Measured properties

formula	unit cell volume (experimental)
Pd2Si (Fe2P type, P-62m, Z = 3)	126.8 Å³, or 14.09 Å³ per atom
LaGeI (P-3m1, Z = 2)	187 Å³, or 31.17 Å³ per atom
Lu3Al5O12 (Ia-3d, Z = 8, single crystal)	1692 Å³, or 10.58 Å³ per atom
La3Cr2N6 (I4/mmm, 22 atoms per cell)	304.4 Å³, or 13.84 Å³ per atom
CaNi3 (trigonal PuNi3 type, R-3m, hexagonal axes, Z = 9, single crystal, powder XRD)	538.5 Å³, or 14.96 Å³ per atom
LiBC (hexagonal layered, P63/mmc, Z = 2, powder, laboratory X-ray diffraction)	46.17 Å³, or 7.70 Å³ per atom
MnFe2O4 (spinel, Fd-3m, 56 atoms per cell, fired 1400 °C in air, water quenched)	617.8 Å³, or 11.03 Å³ per atom
CoCu2GeS4 (I-42m, Z = 2, diffraction)	293.7 Å³, or 18.35 Å³ per atom
Ti4(NbAl3)3 (P4/mmm, Z = 1, X-ray diffraction)	260 Å³, or 16.25 Å³ per atom
Tm2Si2O7 (P-1, 44 atoms per cell, diffraction)	514.8 Å³, or 11.70 Å³ per atom
TmPt3 (Pm-3m, 4 atoms per cell, X-ray powder diffraction)	65.94 Å³, or 16.48 Å³ per atom
YbB12 (Fm-3m, Z = 4, 120 K, diffraction)	415.2 Å³, or 7.98 Å³ per atom
Zr6FeTe2 (P-62m, 9 atoms per cell, single crystal, single-crystal diffraction)	188.7 Å³, or 20.97 Å³ per atom
MnGaPt (P63/mmc, 6 atoms per cell, single crystal, 300 K, single-crystal X-ray diffraction)	90.82 Å³, or 15.14 Å³ per atom
MgPd3 (I4/mmm, Z = 4, powder X-ray diffraction)	240.8 Å³, or 15.05 Å³ per atom
CsGdMnSe3 (Cmcm, Z = 4, single crystal, 153 K, single-crystal X-ray diffraction)	743.5 Å³, or 30.98 Å³ per atom
BiSe (nevskite, P-3m1, Z = 6)	352.5 Å³, or 29.37 Å³ per atom
USb (Fm-3m, Z = 4, diffraction)	238.8 Å³, or 29.85 Å³ per atom
CePt3Si (tetragonal, non-centrosymmetric, P4mm, Z = 1, quoted experimental structure)	90.23 Å³, or 18.05 Å³ per atom
Y4Si2S3O7 (I41/amd, 128 atoms per cell, 100 K, diffraction)	1851 Å³, or 14.46 Å³ per atom
(NH4)2SnCl6 (Fm-3m, Z = 4, 298 K, X-ray powder diffraction)	1018 Å³, or 14.97 Å³ per atom
SmBPd3 (Pm-3m, Z = 1, diffraction)	71.78 Å³, or 14.36 Å³ per atom
ZnAg2C4S4N4 (C2/c, 60 atoms per cell, 178 K, diffraction)	1170 Å³, or 19.50 Å³ per atom
SrFe2As2 (Fmmm, Z = 4, diffraction)	378.5 Å³, or 18.92 Å³ per atom